formula	symmetry	system	theory	remark	volume [Å³ per atom]	experimental value
tetragonal RhPdZnAl	P4mm, tetragonal	+1.5% uniaxial strain along [110]	PET-MAD-S 1.6 (machine-learned potential)	-	13.7	-
Ir4As4TeS3	R3	-	MS-B86bl	-	17.2	-
InAlSb2	I-42d	-	r2SCAN+rVV10	-	31.7	-
orthorhombic ScHf	Pmmn, orthorhombic	-	r²SCAN	-	23.2	-
rhombohedral Pb4CmF11	R3m, rhombohedral	-	r²SCAN	-	15.9	-
InGaSeTe	R3m	-	vdW-DF2	-	34.5	-
hexagonal HfZrAs	P-62m, hexagonal	-	r²SCAN	-	19.4	-
tetragonal Nb2Ni2Ru	P4/mbm, tetragonal	-	r²SCAN	-	14.1	-
hexagonal ε-niobium(III) nitride	-	-	r²SCAN	-	10.7	NbN (Fm-3m): volume = 10.57 Å³/atom (diffraction)
rhombohedral Cd3ZnS4	R-3m, rhombohedral	-	WC	-	18.8	-
orthorhombic HfPSe	Immm, orthorhombic	-	r²SCAN	-	18.9	-
Al6Ge5	R-3c	-	r2SCAN+rVV10	-	20.0	-
triclinic AlSi2O5F	P-1, triclinic	-	r2SCAN+rVV10	-	11.4	-
tetragonal GePtO4	I41md, tetragonal	-	MACE-MPA-0 (machine-learned potential)	-	10.6	-
cubic Rh7Ag	Fm-3m, cubic	-	vdW-DF3-opt2	-	14.2	-
cubic MgCr4S8	F-43m, cubic	-	r²SCAN	-	18.8	-
Cs2SiP2	Ibam	-	LAK	-	33.7	volume = 32.66 Å³/atom (diffraction)
monoclinic NiPtAg4Cu10	Pm, monoclinic	-	r²SCAN	-	13.2	-
tetragonal NbPd2Ag	P4/mmm, tetragonal	-	r²SCAN	-	16.1	-
monoclinic Zn5SeTe4	Cm, monoclinic	-	DFT-LDA	-	26.6	-
Nb5Se2Sb2	I4/m, tetragonal	random solid solution	r²SCAN	-	20.3	-
orthorhombic MoCoB	Pnma, orthorhombic	-	GGA-PBEsol	-	10.0	volume = 10.26 Å³/atom (diffraction)
orthorhombic BaAg3Zn2	Cmcm, orthorhombic	-	r²SCAN	-	21.9	-
CaAg2GaAl	Imm2	-	r²SCAN	-	20.7	-
Rb3Na2HgF9	P-3m1	-	r²SCAN	-	16.8	-
Hg2Zn5Al2Se6S4	P-4m2	-	r2SCAN+rVV10	-	23.1	-
PdRu6Sn4	P3m1	at 9 GPa	r²SCAN	doubtful	16.2	-
monoclinic V5O9	C2/c, monoclinic	-	r²SCAN	-	10.8	V5O9 (P-1): volume = 10.00 Å³/atom (diffraction)
cubic Li3TaS4	P-43m, cubic	-	PET-MAD-S 1.6 (machine-learned potential)	-	27.9	-
rhombohedral PbPtF6	R-3m, rhombohedral	-	GGA-PBEsol	-	13.5	-
triclinic Ac4Co3FeO12	P-1, triclinic	-	r2SCAN+U	-	12.1	-
trigonal Cs2TaBr6	P-3m1, trigonal	-	WC	-	32.8	-